DFT results

[r2SCAN+D3(BJ)] Ag4Ga4Se7Te [P3m1]: DOS within ~0.4 eV of EF = 0.429 states/eV per atom
[r2SCAN+rVV10] Pr3Au3Sb4 [I-43d], at 300 K: median MFP of heat-carrying phonons = 57 nm, median velocity of the phonons responsible for heat conduction = 2.0 km s⁻¹, median heat-carrier lifetime = 24 ps
[GGA-PBEsol] Mg3Rh3Ge [R-3m]: lowest optical-branch frequency at the BZ center (negative for an imaginary mode) = -31.81 1/cm
[r2SCAN meta-GGA] BeSe0.108Te0.892 [F-43m], random solid solution: mixing energy = 12.5 meV/atom, interaction parameter Ω = 0.260 eV per shared site, mass density = 4.96 g/cm^3, departure of the cell volume from Vegard's law (positive if larger) = 0.0 %
[DFT-LDA] BaZrWO6 [P312]: direction-averaged optical dielectric constant = 4.135, directionally averaged long-wavelength refractive index = 2.034, Δn (ne − no) = -0.278
[r2SCAN+U] NaAgFeF6 [P42nm]: in-plane electron effective mass m*ab = 1.8 m_e, effective electron mass in the c direction = 17 m_e
[r2SCAN+D3(BJ)] Zr3S4SeTe [P3m1]: ΔHf = -1.7 eV/atom
[r2SCAN meta-GGA] scheelite-type SrMoO4 [I4_1/a]: atomic volume = 15 Å³ per atom; vs experiment: volume = 14.64 Å³/atom (298 K, diffraction)
[r2SCAN meta-GGA] MnAs2O6 [P-31m]: largest site-resolved magnetic moment = 4.30 μ_B, Js = 0.00 T, min(E_non-FM) − EFM = -8 meV per magnetic atom
[r2SCAN meta-GGA] ScRhSi [Pnma], (100) face, Sc termination above Rh: outward shift δz of outer Sc atoms with respect to mid-slab = -0.24 Å
[r2SCAN meta-GGA] Li2AlB5O10 [P2_1/c]: electron DOS mass mde = 0.62 m_e, effective DOS Nc (T = 300 K) = 1.2e+19 per cm³, gap to the next-higher conduction band = 0.30 eV, mh = 9.2 m_e, mdh* = 8.2 m_e, effective density of states for holes at T = 300 K = 5.9e+20 per cm³
[r2SCAN+rVV10] Co2AlSi2(11-20)/InGaO3(10-12) junction, lattice match 3: shortest nearest-neighbor distance across the interface = 1.69 Å, dipole potential step across the interface = -0.664 eV
[r2SCAN with HSE06 band edges] SrB2S4 [P2_1/c], B vacancy defect, Wyckoff site 4e at 0.47, 0.58, 0.57, growth conditions giving the lowest defect formation energy (remark: further charges may be stable): defect formation energy with EF halfway between the VBM and CBM = 0.57 eV
[r2SCAN meta-GGA] Mg4P6ON12 [I-43m]: rigidity modulus = 87.4 GPa, Young's modulus of elasticity = 221 GPa, Poisson ratio = 0.26, mass density = 2.93 g/cm^3, bulk modulus B = 155 GPa, universal anisotropy index A^U = 0.15
[r2SCAN meta-GGA] LaMgAu2Al2 [P-3m1]: real part ε1 of the complex permittivity for 633 nm light = -0.93, ε″(633 nm) = 13
[r2SCAN meta-GGA] CsLiHgF4 [P2_1/m]: hole effective mass at 3 degrees from the crystallographic c direction = 10 m_e, b-axis hole mass mh,b = 18 m_e, effective mass of holes at 3° to the bc-plane normal = 48 m_e